DFT results

crystal	space group	case	functional	remark	result	experimental value
(1 0 0)-oriented γ-cobalt(II) metavanadate surface	P-1	terminated by 2 O over O, 2 V and 2 O	r2SCAN+U	-	perpendicular relaxation of the outermost oxygen atoms away from the slab's central plane 0.28 Å	-
InGaCdO4	R3m	-	hybrid DFT (HSE06)	-	calculated minimum direct band gap 2.226 eV	-
Li2TlGaSe4	I-4	-	hybrid DFT (HSE06)	-	calculated energy gap 2.20 eV	-
BaMgZn2Al	I-4m2	-	DFT (r2SCAN)	-	intraband plasma frequency 4.25 eV; root mean square (RMS) electron velocity on the Fermi surface 6.16 ×10⁵ m/s; ρλ 18.1 ×10⁻¹⁶ Ω m²; ħω_p,min 4.20 eV; maximum plasma frequency 4.34 eV; ρλ product along the best axis 17.8 ×10⁻¹⁶ Ω m²	-
La3BiO3	C2/m	-	DFT (r2SCAN)	without LO-TO splitting	ω_max(Γ) 458 cm-1	-
Sr3Ag2Ga4	C2/m	-	DFT (r2SCAN)	metallic, and in good metals electrons carry most of the heat	K/μ 1.91; longitudinal sound velocity v_L 3.21 km s⁻¹; transverse sound velocity 1.78 km s⁻¹; mean sound speed 1.99 km s⁻¹; Debye temperature θ_D 201 K; minimum lattice thermal conductivity 0.44 W m⁻¹ K⁻¹	-
CdZnS2	P-4m2	vacant Zn site	r2SCAN with HSE06 band edges	further charges may be stable	unpaired-electron count n_unp at a net charge of +2 0.00; unpaired-electron count n_unp at a net charge of 0 0.00; unpaired-electron count n_unp at a net charge of -1 1; unpaired-electron count n_unp at a net charge of -2 0.00	-
HfO2 (210) (Pca21)/cubic Al (111)	-	-	r2SCAN+rVV10	this method missed its lab check	out-of-plane static dielectric constant of the film material (bulk value) 19.4; optical dielectric constant of the film's bulk crystal along the film normal 4.71	-
(NH4)2Ni(H2P2O7)2·2H2O	P-1	-	hybrid DFT (HSE06)	-	calculated E_g (direct) 6.21 eV	-
MgNH (magnesium imide)	P6/m	Zn incorporated on the Mg sublattice, site 6k at 0.13 0.72 0.5, in equilibrium with the phases into which the crystal would decompose	r2SCAN with HSE06 band edges	-	formation energy with the Fermi level at midgap 0.78 eV	-
KPd2O3	R-3m	p-type transport	HSE06+SOC	-	thermoelectric power at 600 K and a carrier density of 1e+18 cm⁻³ 670 uV/K; thermoelectric power at 600 K and a carrier density of 1e+19 cm⁻³ 471 uV/K; thermoelectric power at 600 K and a carrier density of 1e+20 cm⁻³ 276 uV/K; thermoelectric power at 600 K and a carrier density of 1e+21 cm⁻³ 114 uV/K	-
Fe2CoIr6	P-31m	+4.5% biaxial strain in the (0001) plane	PBEsol+DMFT	-	largest screened d-shell local moment in the paramagnetic phase 2.276 μB; largest instantaneous d-shell magnetic moment 2.625 μB	-
Zr5Fe4Rh	P4/mmm	-	DFT (r2SCAN)	-	site-resolved magnetic moment (Rh) -0.06 μB	-
K2Si2O5 (dipotassium disilicate)	Cc	-	HSEsol	-	volume 15.2 Å³ per atom	volume = 15.15 Å³/atom (150 K, diffraction)
BiSeBr (bismuth selenide bromide)	R3m	-	DD-r2SCANH	-	calculated energy gap 2.03 eV	BiSeBr (Pnma): optical gap = 1.54 eV (light polarised E perpendicular to c)
C2H3CuN4	P21/c	p-type transport	r2SCAN+SOC	-	thermoelectric power at 300 K and a carrier density of 1e+18 cm⁻³ 718 uV/K; thermoelectric power at 300 K and a carrier density of 1e+19 cm⁻³ 520 uV/K; thermoelectric power at 300 K and a carrier density of 1e+20 cm⁻³ 321 uV/K; thermoelectric power at 300 K and a carrier density of 1e+21 cm⁻³ 124 uV/K	-
MnGeS3	P-1	-	r2SCAN+rVV10	-	ΔE_f -0.66 eV per atom	-
Ba8V7O22	R-3m	Ti substituting for V (site 4 of 4), 1 in 7	hybrid DFT (HSE06)	-	net magnetic moment of the simulation cell (spin only) 6 μB; max. atomic spin moment m_s 1.975 μB	-
Zr2Pd2InSb	I-42d	at 300 K	DFT (r2SCAN)	-	phonon thermal conductivity 12 W m⁻¹ K⁻¹; lattice contribution to thermal conductivity in the isotopically pure limit 12 W m⁻¹ K⁻¹; phonon thermal conductivity for a grain size of 100 nm 6.5 W m⁻¹ K⁻¹; lattice thermal diffusivity (D_lat) 6.4 mm²/s; heat capacity at constant volume (C_v) 1.84 MJ/(m³ K); heat-capacity-weighted anharmonic linewidth (% of frequency) 0.46	-
La10As3Se7	C2/m	-	r2SCAN+rVV10	-	intraband plasma frequency 4.31 eV; root mean square (RMS) electron velocity on the Fermi surface 6.62 ×10⁵ m/s; ρλ 18.2 ×10⁻¹⁶ Ω m²; ħω_p,min 4.12 eV; maximum plasma frequency 4.44 eV; ρλ product along the best axis 17.5 ×10⁻¹⁶ Ω m²	-
LiZnSb	F-43m	-	DFT (r2SCAN)	-	K/μ 1.50; longitudinal sound velocity v_L 4.21 km s⁻¹; transverse sound velocity 2.50 km s⁻¹; mean sound speed 2.77 km s⁻¹; Debye temperature θ_D 298 K; minimum lattice thermal conductivity 0.67 W m⁻¹ K⁻¹	-
Sr2Cu3GaGe4	P-4m2	-	DFT (r2SCAN)	-	intraband plasma frequency 4.48 eV; root mean square (RMS) electron velocity on the Fermi surface 6.68 ×10⁵ m/s; ρλ 17.6 ×10⁻¹⁶ Ω m²; ħω_p,min 2.64 eV; maximum plasma frequency 5.16 eV; ρλ product along the best axis 13.7 ×10⁻¹⁶ Ω m²	-
Cd2GeP4	Pnma	Se on P's site, site 4c at 0.1 0.25 0.96	hybrid DFT (HSE06)	-	(0/+) level relative to the valence band maximum 1.24 eV; (0/+) level's depth below the conduction band minimum 0.02 eV	-
BaV(BF4)F6	Pnma	-	DFT (r2SCAN)	-	hole effective mass along the b axis 26 m₀	-
Mo3N2	R-3c	-	DFT (r2SCAN)	-	mean ε2 over 800–2500 nm (interband only, no Drude term) 52	-
Li2PuCl6	P42/mnm	-	r2SCAN+U	-	magnetic moment per atom 0.44 μB per atom	-
LaAg2O4	I41/a	-	hybrid DFT (HSE06)	-	highest Ag on-site moment magnitude within atom-centered spheres 0.46 μB; highest O on-site moment magnitude within atom-centered spheres 0.13 μB	-
BiSn4S7	Cm	-	r2SCAN+rVV10	-	ΔE_f -0.45 eV per atom	-
SrAuAs	P63/mmc	on the lattice of SrAgAs	PET-OMAD-S (machine-learned potential)	-	lowest optical phonon frequency at Γ (imaginary shown as negative) 52.88 cm-1	-
Cu2PdAlSe4	I-42m	-	DFT (r2SCAN)	-	interband imaginary permittivity ε″ at 3 eV 0.46; interband imaginary permittivity ε″ at 5 eV 8.0	-
Ca3Ta2O8	I41/a	-	r2SCAN+U, scaled to measurement	-	r2SCAN+U-derived photon energy of Mn(II) emission 2.39 eV	-
Zr2N2Te	Immm	+1% biaxial strain in the (001) plane	r2SCANh	-	onset energy of strong light absorption (abs. coeff. 10/μm) 3.012 eV; spectral reflectance at 589 nm 27.37 %; n at 589 nm 3.193; optical extinction coefficient at a wavelength of 589 nm 0.048; n at 193 nm 2.032; optical extinction coefficient at a wavelength of 193 nm 1.532	-